Simulation summary

Pnma Ca3SiO(001) on Pm-3m SrTiO3(110), fit 2; r2SCAN+rVV10; interfacial work of separation: 1.08 J m⁻²; minimum distance across the interface d_min: 2.30 Å
monoclinic MgSiAsP (Cc), (001)-oriented surface, terminated by a half-occupied layer of AsP, with MgSi beneath, from the bulk band edges; r2SCAN meta-GGA; surface ionization potential: 5.73 eV
D8m pentamolybdenum trisilicide; r2SCAN meta-GGA; K0: 256 GPa [measured: bulk modulus 242 GPa (single crystal, average of single-crystal elastic constants)]
rhombohedral BiGaO₃ (R3̄c); DFT-LDA (remark: doubtful: it includes the strain energy of another functional's geometry); ΔEf: -1.77 eV atom⁻¹
hexagonal Ba₂Zn₆Si₃ (P6̄2m); r2SCAN meta-GGA; Vzz(Ba): 0.18 ×10²¹ V/m²; Ba-site field-gradient asymmetry parameter: 0.00; Ba quadrupolar coupling magnitude: 1.03 MHz; highest pure quadrupole resonance frequency of barium: 0.513 MHz; Vzz(Si): -1.91 ×10²¹ V/m²; Si-site field-gradient asymmetry parameter: 0.51
orthorhombic Sn₃Pb₃C₄Ge₂ (Pmm2), -2% uniaxial strain parallel to [100]; DFT (PBEsol); volume: 20.8 Å³ per atom
tetragonal Nb₃Si (I4̄), isolated As impurity; r2SCAN meta-GGA (remark: it replaces Si); solution energy E_sol at solute saturation: -0.21 eV; change in volume on solute incorporation: 1.5 Å³ per solute atom
orthorhombic BaPtAuAl₅ (Imm2); r2SCAN meta-GGA; elastic stiffness C11: 159 GPa; elastic stiffness C12: 59.3 GPa; elastic stiffness C13: 35.7 GPa; elastic stiffness C22: 162 GPa; elastic stiffness C23: 42.2 GPa; elastic stiffness C33: 136 GPa
monoclinic Na₃Pu₂VSe₆ (C2/m); r2SCAN meta-GGA; saturation magnetization: 0.47 T; spin polarization P at the Fermi energy: 100 %
Sr2MgFeO6 (Fm-3m); r2SCAN+U; shear modulus of elasticity: 85.0 GPa; Young's modulus E: 212 GPa; Poisson's coefficient ν: 0.25; density: 5.04 g/cm³; bulk modulus under hydrostatic loading: 140 GPa; Ranganathan–Ostoja-Starzewski anisotropy index: 0.00
orthorhombic CuScOS (P222₁); r2SCAN meta-GGA; ΔEf: -2.05 eV atom⁻¹
BaIrGa (P63/mmc); r2SCAN meta-GGA; imaginary part of the interband dielectric function at 3 eV: 8.6; imaginary part of the interband dielectric function at 5 eV: 2.8
tetragonal Ca₂Pd₃AgGa₄ (P4̄m2), (001)-plane biaxial strain: -0.5%; r2SCAN meta-GGA (remark: doubtful); strain energy: 0.204 meV atom⁻¹
tetragonal PdZn₃ (I4/mmm), (110)-oriented surface; r2SCAN meta-GGA; work function Φ: 4.45 eV
MoSi2-type Au₂Al; r2SCAN meta-GGA; hyperbolic bandwidth: 0.00 eV; avg. Im ε_inter for λ from 800 to 2500 nm: 16
orthorhombic MgB₂C₂ (Pnnm), P = 10 GPa; DFT (PBEsol); min. optical phonon freq. at Γ (imag. as negative): 163.0 cm-1; average lattice thermal conductivity at 300 K: 59.03 W m-1 K-1; average lattice thermal conductivity of the isotopically pure crystal at 300 K: 66.68 W m-1 K-1
Tl3UNp3S8 (R-3m); r2SCAN+rVV10; size of the spin moment per uranium atom with spin-orbit interaction included: 1.99 μ_B; size of the spin moment per neptunium atom with spin-orbit interaction included: 3.41 μ_B; net spin magnetic moment including spin–orbit interaction: 13.47 μB per formula unit
tetragonal Bi₂O₂Se(103)/rhombohedral Ba₂BiSbO₆(112̄0) heterostructure; r2SCAN+rVV10 with HSE06 band edges; VBM of Bi₂O₂Se relative to Ba₂BiSbO₆: 0.506 eV; CBM of Bi₂O₂Se relative to Ba₂BiSbO₆: -1.25 eV
trigonal SbS (P3̄m1), (0001)-oriented surface, S-terminated, with Sb, S, Sb, S and Sb beneath; r2SCAN+rVV10; surface formation energy: 0.15 J m⁻²
monoclinic Sr₂Pt₂Ga₃Sn (Cm); r2SCAN meta-GGA; optical dielectric constant (real part, 633 nm): -4.9; imaginary part of the dielectric function at 633 nm: 14
rhombohedral Sr₃ZnPtO₆ (R3̄c), lithium-on-zinc substitution (Li_Zn); r2SCAN with HSE06 band edges (remark: further charges may be stable); trap level Et − Ev (0/-): 0.86 eV; trap depth Ec − Et (0/-): 3.54 eV
tetragonal Sr₂PtSbN (P4/mmm); r2SCAN+rVV10 (remark: metallic, and in good metals electrons carry most of the heat); bulk modulus divided by modulus of rigidity: 1.81; longitudinal sound velocity vL: 4.22 km/s; transverse elastic wave velocity vt: 2.38 km/s; average acoustic velocity: 2.64 km/s; characteristic Debye temperature Θ: 272 K; minimal lattice thermal conductivity (k_min): 0.60 W m-1 K-1
cubic CuAuSb (F4̄3m); r2SCAN meta-GGA; unscreened plasma frequency: 7.90 eV; square root of the mean-square Fermi velocity: 11.4 ×10⁵ m/s; ρλ: 9.09 ×10⁻¹⁶ Ω m²
orthorhombic Ba₂CaF₆ (Immm), lithium-on-calcium substitution (Li_Ca); r2SCAN with HSE06 band edges (remark: further charges may be stable); E_ZPL (electron capture, initial charge 0): 5.99 eV; structural relaxation energy after a defect of charge 0 captures an electron: 2.70 eV; mean phonon energy of the q → q − 1 electron-capture transition with q = 0: 51 meV; lower bound to the Huang-Rhys S factor for electron capture at a centre in charge state 0: 52.6; classical energy barrier to non-radiative electron capture by the defect in charge state 0: 1.00 eV; PL peak position for radiative electron capture by the 0 charge state: 3.29 eV
rhombohedral HfNbMoS₆ (R3); mBEEF (remark: not the ground state; doubtful: it includes the strain energy of another functional's geometry); ΔEf: -1.06 eV atom⁻¹
monoclinic Li₄CrSiO₆ (C2); HSE06 hybrid DFT; max. abs. magnetic moment per Cr atom (within atomic spheres): 1.68 μ_B
monoclinic RaCrF₆ (C2/m); r2SCAN+SOC; m_orb(Cr) for M ∥ b: -0.045 μ_B
cubic Co₃NiN (Pm3̄m); r2SCAN meta-GGA; K0: 213 GPa
monoclinic Na₂CdHfO₄ (P2/m); r2SCAN shifted to the HSE06 gap; refractive index approximately perpendicular to (001) at a wavelength of 589 nm: 1.85; n (E ∥ b, λ = 589 nm): 1.95; refractive index at 589 nm for light polarized at 9° to a: 1.97
SrZn2As2 (P-3m1), interstitial As; r2SCAN with HSE06 band edges (remark: further charges may be stable); trap level Et − Ev (+/-): 0.55 eV; trap depth Ec − Et (+/-): 0.59 eV
orthorhombic Co₅Ni₃B₄ (Amm2); MACE-MPA-0 (machine-learned potential); G_VRH: 107.8 GPa; VRH Young's modulus: 282.2 GPa; Hill-averaged Poisson ratio: 0.308; aggregate compressional wave velocity VP: 6.898 km/s; S-wave velocity of the polycrystalline material: 3.632 km/s; Debye temperature (elastic): 587.9 K
tetragonal SrEuMnO₄ (I4mm); r2SCAN+U; site-projected magnetic moment of Eu: 6.34 μ_B; site-projected magnetic moment of Mn: -3.07 μ_B